{"compound": "SrSnBr4", "space_group": "P2/m, monoclinic", "method": "r2SCAN+rVV10", "mean atomic volume [Å³/atom]": 35.2}
{"compound": "TiCo7", "space_group": "P-6m2, hexagonal", "method": "PET-OMat-S (machine-learned potential)", "mean atomic volume [Å³/atom]": 11.2}
{"compound": "FeTc2O8", "space_group": "C2/m", "method": "r2SCAN+rVV10", "mean atomic volume [Å³/atom]": 14.2}
{"compound": "Rh5RuAl6", "space_group": "Cmmm, orthorhombic", "method": "r2SCAN", "mean atomic volume [Å³/atom]": 13.2}
{"compound": "rock-salt LaP", "space_group": "Fm-3m, cubic", "method": "BLYP", "mean atomic volume [Å³/atom]": 29.2, "lab value": "volume 27.34 Å³/atom (diffraction)"}
{"compound": "Sr2GaTaO6", "space_group": "I4/m", "method": "r2SCAN", "mean atomic volume [Å³/atom]": 12.3, "lab value": "volume 12.27 Å³/atom (298 K, diffraction)"}
{"compound": "AgAlTe2", "space_group": "Pmn21", "system": "+1.6% biaxial strain in the (100) plane", "method": "rev-vdW-DF2", "mean atomic volume [Å³/atom]": 32.3, "lab value": "unstrained AgAlTe2 (I-42d): volume 29.31 Å³/atom (diffraction)"}
{"compound": "CsRb2InBr3Cl", "space_group": "Pm, monoclinic", "method": "SevenNet-l3i5 (machine-learned potential)", "mean atomic volume [Å³/atom]": 42.3}
{"compound": "NbPt3Se6Te2", "space_group": "P3m1, trigonal", "method": "rev-vdW-DF2", "mean atomic volume [Å³/atom]": 22.4}
{"compound": "Rb2VF4", "space_group": "I4/mmm, tetragonal", "system": "(001) plane strained biaxially by -1%", "method": "HSE06", "mean atomic volume [Å³/atom]": 17.2}
{"compound": "Y4Bi2AsTe", "space_group": "P2/m, monoclinic", "method": "r2SCAN+rVV10", "mean atomic volume [Å³/atom]": 28.8}
{"compound": "Sc9Ge11", "space_group": "Pmmn, orthorhombic", "method": "r2SCAN", "mean atomic volume [Å³/atom]": 19.0}
{"compound": "ZrSi5N8", "space_group": "R-3m, rhombohedral", "method": "LDA", "mean atomic volume [Å³/atom]": 9.1}
{"compound": "Ta2AuNiCu2In2", "space_group": "P-4m2, tetragonal", "method": "PBEsol", "mean atomic volume [Å³/atom]": 15.6}
{"compound": "Ca3YNi8", "space_group": "R3m, rhombohedral", "method": "r2SCAN", "mean atomic volume [Å³/atom]": 15.0}
{"compound": "Nb12InSn3", "space_group": "Pmmm, orthorhombic", "method": "r2SCAN", "mean atomic volume [Å³/atom]": 18.7}
{"compound": "SrBiBS4", "space_group": "P2_1/m, monoclinic", "method": "r2SCAN", "mean atomic volume [Å³/atom]": 21.9}
{"compound": "Y3PtSe2", "space_group": "Fddd, orthorhombic", "method": "r2SCAN", "mean atomic volume [Å³/atom]": 24.6}
{"compound": "δ′-SrSiO3", "method": "r2SCAN", "mean atomic volume [Å³/atom]": 13.7, "lab value": "SrSiO3 (C2/c): volume 14.87 Å³/atom (293 K, diffraction)"}
{"compound": "Ta5Fe", "space_group": "P4/mmm, tetragonal", "system": "(100) plane strained biaxially by +2.4%", "method": "r2SCAN+rVV10", "mean atomic volume [Å³/atom]": 17.1}
{"compound": "BaYb2Se4", "space_group": "Pnma", "method": "r2SCAN+rVV10", "mean atomic volume [Å³/atom]": 28.0, "lab value": "volume 27.47 Å³/atom (100 K, diffraction)"}
{"compound": "Pt5AuIn2", "space_group": "I4/mmm, tetragonal", "method": "PET-OMAD-S (machine-learned potential)", "mean atomic volume [Å³/atom]": 16.1}
{"compound": "TaRhAu2", "space_group": "Pmma", "method": "r2SCAN", "mean atomic volume [Å³/atom]": 16.8}
{"compound": "Ag2SiS3", "space_group": "Cmc21", "method": "PBEsol", "mean atomic volume [Å³/atom]": 20.5}
{"compound": "Eu2AgTe4", "space_group": "P-4m2, tetragonal", "method": "r2SCAN+rVV10", "mean atomic volume [Å³/atom]": 29.7}
{"compound": "HfNbN2", "space_group": "Pmmn, orthorhombic", "method": "r2SCAN", "mean atomic volume [Å³/atom]": 11.2}
{"compound": "Ti3Ir2CoAl3", "space_group": "P-62m, hexagonal", "method": "r2SCAN", "mean atomic volume [Å³/atom]": 14.6}
{"compound": "MgZrCu4", "space_group": "F-43m, cubic", "method": "PBEsol", "mean atomic volume [Å³/atom]": 14.1}
{"compound": "LaYO3", "space_group": "R-3, rhombohedral", "method": "mBEEF", "mean atomic volume [Å³/atom]": 16.0}
{"compound": "Ta6VRu", "space_group": "I4/mmm, tetragonal", "method": "r2SCAN", "mean atomic volume [Å³/atom]": 16.9}
{"compound": "Ce2PrNd3N6", "space_group": "C2/m", "method": "r2SCAN", "mean atomic volume [Å³/atom]": 16.9}
{"compound": "InSbS", "space_group": "R-3m", "method": "r2SCAN+rVV10", "mean atomic volume [Å³/atom]": 29.6}